B2 CoAl: calculated and measured properties

Bulk modulus
- calculated, HSE06: 117 GPa
- calculated, LAK: 133 GPa
- calculated, r2SCAN: 196 GPa
- calculated, optB88-vdW: 181.6 GPa
- calculated, r²SCAN+D3: 186 GPa
- calculated, PBE0: 125 GPa
- calculated, rev-vdW-DF2: 186 GPa
- calculated, LDA: 207.7 GPa
- calculated, r²SCAN+D4: 183 GPa
- calculated, PET-OMat-S (machine-learned potential): 176 GPa
- calculated, BLYP: 165 GPa
- calculated, PBE: 179.7 GPa
- calculated, SevenNet-0 (machine-learned potential): 192.9 GPa
- calculated, PBEsol: 194.4 GPa
- measured: 162 GPa

Lattice constant a
- calculated, vdW-DF3-opt2: 2.834 Å
- calculated, r²SCAN-L: 2.829 Å
- calculated, r²SCAN+rVV10: 2.828 Å
- calculated, PBE: 2.852 Å
- calculated, PBE0: 2.873 Å
- calculated, r2SCAN: 2.822 Å
- calculated, PBEsol: 2.823 Å
- calculated, LDA: 2.794 Å
- calculated, HSE06: 2.877 Å
- calculated, BLYP: 2.878 Å
- calculated, OFR2: 2.819 Å
- calculated, r²SCAN+D4: 2.824 Å
- calculated, optB86b-vdW: 2.836 Å
- calculated, r²SCANh: 2.85 Å
- measured: 2.87 Å (β, cP2)
- measured: 2.85 Å (CsCl type)
- measured: 2.86 Å

Debye temperature
- calculated, CHGNet 0.3.0 (machine-learned potential): 445.3 K
- calculated, SevenNet-l3i5 (machine-learned potential): 551.5 K
- calculated, RPBE: 604.1 K
- calculated, LDA: 652.7 K
- calculated, PBEsol: 638.5 K
- calculated, MEAM (force field): 618.5 K
- calculated, HSE06: 715.6 K
- calculated, rev-vdW-DF2: 623.1 K
- calculated, SevenNet-0 (machine-learned potential): 514.8 K
- calculated, optB88-vdW: 602.4 K
- calculated, PBE: 616.4 K
- calculated, PW91: 611.6 K
- calculated, EAM (force field): 337 K
- calculated, r2SCAN: 676.4 K
- measured: 630 K (calorimetric, adiabatic low-temperature calorimetry)

Formation energy
- calculated, HSE06+D3: -0.568 eV/atom
- calculated, PBEsol: -0.62 eV/atom
- calculated, HSE06: -0.498 eV/atom
- calculated, r²SCAN0: -0.559 eV/atom
- calculated, r²SCAN+D3: -0.565 eV/atom
- calculated, revTPSS: -0.609 eV/atom
- calculated, LDA: -0.675 eV/atom
- calculated, vdW-DF2: -0.595 eV/atom
- calculated, r²SCANh: -0.514 eV/atom
- calculated, PBE0: -0.526 eV/atom
- calculated, BEEF-vdW, with its ensemble's spread: -0.58 eV/atom
- calculated, rev-vdW-DF2: -0.63 eV/atom
- calculated, PW91: -0.633 eV/atom
- calculated, PBE: -0.591 eV/atom
- measured: -26.4 kcal/mol, or -0.572 eV/atom (formation enthalpy, CsCl type)
- measured: -110.5 kJ/mol, or -0.5726 eV/atom (formation enthalpy, cubic, 298 K)
- measured: -108 kJ/mol, or -0.559 eV/atom (formation enthalpy)
- measured: -110 kJ/mol, or -0.56 eV/atom (formation enthalpy)

Entropy at 300 K
- calculated, LDA: 41.1 J/(K mol CoAl)
- calculated, r2SCAN: 40.1 J/(K mol CoAl)
- calculated, PET-OMAD-S (machine-learned potential): 41.66 J/(K mol CoAl)
- calculated, PBE: 43.9 J/(K mol CoAl)
- calculated, PBEsol: 42 J/(K mol CoAl)
- measured: 54.4 J/(mol K) (standard entropy, cubic, 298 K)

Band gap
- calculated, optB88-vdW: 0.00 eV
- calculated, HISS: 0.00 eV
- calculated, vdW-DF2: 0.00 eV
- calculated, revTPSS: 0.00 eV
- calculated, r2SCAN: 0.00 eV
- calculated, revPBE: 0.00 eV
- calculated, PBEsol+DMFT: 0.00 eV
- calculated, GW (G₀W₀@PBEsol): 0.00 eV
- calculated, MS-B86bl: 0.00 eV
- calculated, PBE: 0.00 eV
- calculated, PBE+rVV10L: 0.00 eV
- calculated, LDA: 0.00 eV
- calculated, HSE06: 0.00 eV
- calculated, PBEsol: 0.00 eV
- measured: 0 eV (metallic, no gap)